Computed values

## triclinic BiMnVO5 [P-1, triclinic]
DFT-PBEsol results
maximum local magnetic moment: 3.79 Bohr magnetons
μ_0M_s: 0.00 T
energy gain of the FM state over the most stable alternative spin configuration: -16 meV per magnetic atom

## GdTaIr6 [Fm-3m]
DFT-PBE results
maximum local magnetic moment: 6.87 Bohr magnetons
μ_0M_s: 0.63 T
absolute value of the spin polarization at E_F: 11 %
energy gain of the FM state over the most stable alternative spin configuration: 4 meV per magnetic atom

## tetragonal LiOsBrF5 [P4/n, tetragonal]
DFT-r2SCAN results
maximum local magnetic moment: 1.34 Bohr magnetons
μ_0M_s: 0.00 T
energy gain of the FM state over the most stable alternative spin configuration: -22 meV per magnetic atom

## tetragonal Sr2AlRuO6 [I4/mmm, tetragonal]
DFT-r2SCAN results
maximum local magnetic moment: 1.42 Bohr magnetons
μ_0M_s: 0.00 T
energy gain of the FM state over the most stable alternative spin configuration: -113 meV per magnetic atom

## Gd2Pd2Tl [P4/mbm]
DFT-r2SCAN results
maximum local magnetic moment: 7.07 Bohr magnetons
μ_0M_s: 0.00 T
absolute value of the spin polarization at E_F: 0.0 %
energy gain of the FM state over the most stable alternative spin configuration: -7 meV per magnetic atom

## NaLiMn3S4 [Fmm2]
DFT-r2SCAN results
remark: the magnetic order is undecided
maximum local magnetic moment: 4.13 Bohr magnetons
μ_0M_s: 0.00 T
energy gain of the FM state over the most stable alternative spin configuration: -336.1 meV per magnetic atom

## rhombohedral Cu3MnSeS3 [R3m, rhombohedral]
r²SCAN+rVV10 results
maximum local magnetic moment: 2.46 Bohr magnetons
μ_0M_s: 0.00 T
energy gain of the FM state over the most stable alternative spin configuration: -4 meV per magnetic atom

## UTc3C [Pm-3m]
DFT-r2SCAN results
remark: the magnetic order is undecided
maximum local magnetic moment: 0.45 Bohr magnetons
μ_0M_s: 0.02 T
absolute value of the spin polarization at E_F: 24 %
energy gain of the FM state over the most stable alternative spin configuration: 1 meV per magnetic atom

## rhombohedral Ag2RuNbO6 [R-3, rhombohedral]
DFT-r2SCAN results
maximum local magnetic moment: 1.32 Bohr magnetons
μ_0M_s: 0.00 T
absolute value of the spin polarization at E_F: 0.0 %
energy gain of the FM state over the most stable alternative spin configuration: -131 meV per magnetic atom

## tetragonal Mn2FeCl6 [P42/mnm, tetragonal]
PBE+U results
maximum local magnetic moment: 4.50 Bohr magnetons
μ_0M_s: 0.00 T
energy gain of the FM state over the most stable alternative spin configuration: -26 meV per magnetic atom

## monoclinic CoCl2·2H2O [C2/m, monoclinic]
r²SCAN+rVV10 results
maximum local magnetic moment: 2.52 Bohr magnetons
μ_0M_s: 0.00 T
energy gain of the FM state over the most stable alternative spin configuration: -2 meV per magnetic atom
experimental value: ordered moment 3.3 μB (for Co, roughly, in a ferrimagnetic phase that a magnetic field induces, by neutron diffraction, on a single crystal), saturation moment per atom 0.3333 μB (in a saturating field, 4 K, magnetization)

## cubic MnCo2 [Fd-3m, cubic]
DFT-PBE results
maximum local magnetic moment: 3.48 Bohr magnetons
μ_0M_s: 2.17 T
absolute value of the spin polarization at E_F: 73 %
energy gain of the FM state over the most stable alternative spin configuration: 37 meV per magnetic atom

## tetragonal Co2B [I4/mcm, tetragonal]
DFT-PBE results
maximum local magnetic moment: 1.08 Bohr magnetons
μ_0M_s: 0.92 T
absolute value of the spin polarization at E_F: 47 %
energy gain of the FM state over the most stable alternative spin configuration: 32 meV per magnetic atom
experimental value: ordered moment 0.8 μB (tetragonal CuAl2-type, for Co), saturation moment per atom 0.507 μB (printed per 3d atom)

## CoS [F-43m]
DFT-HSE06 results
maximum local magnetic moment: 2.50 Bohr magnetons
μ_0M_s: 0.00 T
energy gain of the FM state over the most stable alternative spin configuration: -105 meV per magnetic atom

## orthorhombic CsMnCrTe2 [Cccm, orthorhombic]
DFT-r2SCAN results
maximum local magnetic moment: 4.20 Bohr magnetons
μ_0M_s: 0.00 T
energy gain of the FM state over the most stable alternative spin configuration: -369 meV per magnetic atom

## CoFe(OH)4 [C2/m]
r²SCAN+rVV10 results
maximum local magnetic moment: 3.49 Bohr magnetons
μ_0M_s: 0.00 T
energy gain of the FM state over the most stable alternative spin configuration: -119 meV per magnetic atom

## monoclinic MnTeO4 [P21/c, monoclinic]
PBE+U results
maximum local magnetic moment: 4.21 Bohr magnetons
μ_0M_s: 0.00 T
energy gain of the FM state over the most stable alternative spin configuration: -11 meV per magnetic atom

## tetragonal Pr6Fe13Cu [I4/mcm, tetragonal]
DFT-r2SCAN results
remark: 4f moments left out
maximum local magnetic moment: 2.90 Bohr magnetons
μ_0M_s: 0.97 T
absolute value of the spin polarization at E_F: 35 %
energy gain of the FM state over the most stable alternative spin configuration: 146 meV per magnetic atom

## NiCoFe2Se8 [P2]
r²SCAN+rVV10 results
maximum local magnetic moment: 1.26 Bohr magnetons
μ_0M_s: 0.17 T
absolute value of the spin polarization at E_F: 99 %
energy gain of the FM state over the most stable alternative spin configuration: 13 meV per magnetic atom

## orthorhombic LiMn2TeO6 [Pnn2, orthorhombic]
DFT-r2SCAN results
maximum local magnetic moment: 3.98 Bohr magnetons
μ_0M_s: 0.00 T
energy gain of the FM state over the most stable alternative spin configuration: -7 meV per magnetic atom

## triclinic CuNbO3F [P-1, triclinic]
DFT-r2SCAN results
maximum local magnetic moment: 0.69 Bohr magnetons
μ_0M_s: 0.00 T
energy gain of the FM state over the most stable alternative spin configuration: -3 meV per magnetic atom

## cubic Mg3CoO4 [Pm-3m, cubic]
r²SCAN+U results
maximum local magnetic moment: 2.56 Bohr magnetons
μ_0M_s: 0.00 T
energy gain of the FM state over the most stable alternative spin configuration: -91 meV per magnetic atom

## tetragonal SrLuCuCoO5 [P4mm, tetragonal]
DFT-r2SCAN results
maximum local magnetic moment: 2.57 Bohr magnetons
μ_0M_s: 0.00 T
energy gain of the FM state over the most stable alternative spin configuration: -193 meV per magnetic atom

## tetragonal LaCoGe [I41md, tetragonal]
DFT-r2SCAN results
maximum local magnetic moment: 1.58 Bohr magnetons
μ_0M_s: 0.00 T
absolute value of the spin polarization at E_F: 0.0 %
energy gain of the FM state over the most stable alternative spin configuration: -57 meV per magnetic atom